Simulation summary

Compound; Space group; experimental value; Method; Energy of formation [eV per atom]
CuS2; Pa-3; -; PBE; -0.11
MgAlSi; P4/nmm; -; r2SCAN; 0.00
Cd3PbSe4; Pm-3m; -; optB88-vdW; -0.52
Ba2CaNbO5(OH); Cm; -; r2SCAN; -2.91
GaAl3P2Se2; R3m; -; optB86b-vdW; -0.64
ordered Mg0.75Zn0.25Se; P-43m; -; PET-OMAD-S (machine-learned potential); -1.07
Sr2Hg2PbBi; P3m1; -; HSE06; -0.56
double perovskite Sr2MgMoO6; I4/m; -; r2SCAN; -2.90
TaMoPt4; Pmmm; -; rev-vdW-DF2; -0.57
Sm2O2S; P-3m1; formation enthalpy = -1747 kJ/mol (powder, average of compiled experimental values); r2SCAN; -3.45
Zr8H9; F-43m; -; r2SCAN; -0.44
LiN3; C2/m; formation enthalpy = 2.6 kcal/mol (298 K); r2SCAN+rVV10; -0.21
matlockite-type PbBrF; -; -; r2SCAN+rVV10; -1.88
FeF3; Fd-3m; FeF3 (trigonal, R-3c): formation enthalpy = -1042 kJ/mol; PBE; -2.17
Mn2Ir2Al; P4/mmm; -; r2SCAN; -0.60
SnVO4; Cmmm; -; r2SCAN+U; -2.19